Simulation summary

Task: estimate the an optimally tuned hybrid with spin-orbit coupling result for Hf₂BiRbO₆ (space group R3).
Answer: computed band gap Eg 5.19 eV

Q: What does r2SCAN meta-GGA give for RbInClF (space group Cc)?
A: The computed band gap Eg is 3.22 eV.

Q: What does PBE0@PBE give for 3C-SiC (space group F-43m) (-3% biaxial strain in the (001) plane)?
A: The computed band gap Eg is 2.59 eV.
As measured, unstrained SiC (β (cubic, 3C), F-43m) has a band gap of 2.3 eV.

Task: estimate the HSE06 hybrid DFT result for GaAgGeSe₄ (space group I4̄).
Answer: computed band gap Eg 2.22 eV
In experiments on Ag0.5Ga0.5Ge0.5Se2 (alloy, I-42d), the band gap is 1.85 eV (optical absorption).

Task: estimate the r2SCAN meta-GGA result for the (100) surface of ScNi2Si2 (space group I4/mmm) (3.8 Å film).
Answer: computed band gap Eg 0.00 eV

Task: estimate the DFT (PBEsol) result for ZnAlLi₂ (space group F4̄3m) (SL with (m, n) = (1, 1)).
Answer: computed band gap Eg 0.00 eV

Task: estimate the HSE06 hybrid DFT result for BaAs₃ (space group C2/m).
Answer: computed band gap Eg 0.00 eV

Task: estimate the HSE06 hybrid DFT result for HfSnO4 (space group P-4m2).
Answer: computed band gap Eg 3.50 eV

Q: What does HSEsol give for AlB2N2P (space group P3m1) (-3% biaxial strain in the (0001) plane, other dimensions held) (remark: doubtful: the gap is so narrow that the bands may be crossed or inverted)?
A: The computed band gap Eg is 0.12 eV.

Task: estimate the HSE06 hybrid DFT result for AuScGe (space group F4̄3m).
Answer: computed band gap Eg 0.50 eV

Q: What does HSE06@PBE give for a (0 0 1)-oriented orthorhombic lead fluoride surface (7.6 Å slab)?
A: The computed band gap Eg is 5.71 eV.
As measured, bulk PbF2 (Fm-3m) has a band gap of 5.84 eV (298 K, reflectance).

Q: What does HSE06 hybrid DFT give for ZrMgLi₂O₄ (space group P2/c)?
A: The computed band gap Eg is 6.17 eV.

Task: estimate the HSE06 hybrid DFT result for cesium tantalate (CsTaO₃) (space group R3m).
Answer: computed band gap Eg 4.72 eV

Q: What does HSE06 hybrid DFT give for K2S (space group P63/mmc)?
A: The computed band gap Eg is 3.24 eV.

Q: What does PBE0@PBE give for antifluorite Rb2Te (space group Fm-3m)?
A: The computed band gap Eg is 3.39 eV.
When Rb2Te (phase not stated) is measured, the band gap is 3.3 eV.

Q: What does HSE06 hybrid DFT give for Ca₂BN₅ (space group R3̄m)?
A: The computed band gap Eg is 3.85 eV.

Task: estimate the r2SCAN meta-GGA result for Ni₂H (space group P4/nmm).
Answer: computed band gap Eg 0.00 eV

Task: estimate the DFT (PBEsol) result for Ga₂InP₃ (space group I4̄m2) (cell parameters taken from InGa₂As₃).
Answer: computed band gap Eg 0.40 eV

Task: estimate the GW (G0W0@PBE) result for B3 beryllium selenide.
Answer: computed band gap Eg 3.71 eV
As measured, it has a band gap of 4.2 eV.

Task: estimate the HSE06 hybrid DFT result for ULuO₄ (space group R3̄m).
Answer: computed band gap Eg 2.66 eV

Task: estimate the HSE06 hybrid DFT result for CuMnP (space group P4₂22).
Answer: computed band gap Eg 1.17 eV

Q: What does DD-RSH-CAM with spin-orbit coupling give for Sn₂CsIBr₄ (space group I4/mcm)?
A: The computed band gap Eg is 3.02 eV.

Task: estimate the PBEsol+D3(BJ) result for the (010) surface of In2GaAl3P3As3 (space group Cm) (18.2 Å film).
Answer: computed band gap Eg 1.07 eV

Task: estimate the HSE06 hybrid DFT result for PtPbO₂ (space group Imma).
Answer: computed band gap Eg 0.87 eV

Task: estimate the DFT (PBE) result for ordered Ga₀.₆Al₀.₄Sb (space group I4̄m2).
Answer: computed band gap Eg 0.23 eV
In the lab, Ga0.6Al0.4Sb (alloy, F-43m) shows a band gap of 1.16 eV (300 K, cast ingot, p-type 8.6e17 to 2.8e18 cm-3, optical).

Q: What does r²SCAN+rVV10 give for InScO₂ (space group R3m)?
A: The computed band gap Eg is 0.00 eV.

Task: estimate the WC result for hexagonal ReB2 (space group P63/mmc) (-0.5% uniaxial strain along [0001]).
Answer: computed band gap Eg 0.00 eV

Task: estimate the HSE06 hybrid DFT result for In₄RbBr₅ (space group R3̄m).
Answer: computed band gap Eg 1.96 eV

Task: estimate the DD-r²SCANH with spin-orbit coupling result for Na2MgSnS4 (space group P2/m).
Answer: computed band gap Eg 2.22 eV

Task: estimate the LDA (VWN) result for lead (Pb) (space group I4₁/amd).
Answer: computed band gap Eg 0.00 eV
In the lab, Pb (Fm-3m) shows a band gap of 0 eV (a metal, no gap).

Task: estimate the GW (G0W0@PBE) result for boron nitride (BN) (space group F4̄3m) (at 8 gigapascals).
Answer: computed band gap Eg 6.08 eV
When BN (cubic, F-43m) at ambient pressure is measured, the band gap is 6.0 eV.

Q: What does vdW-DF-C09 give for LuAlLa₂O₆ (space group Pm)?
A: The computed band gap Eg is 3.61 eV.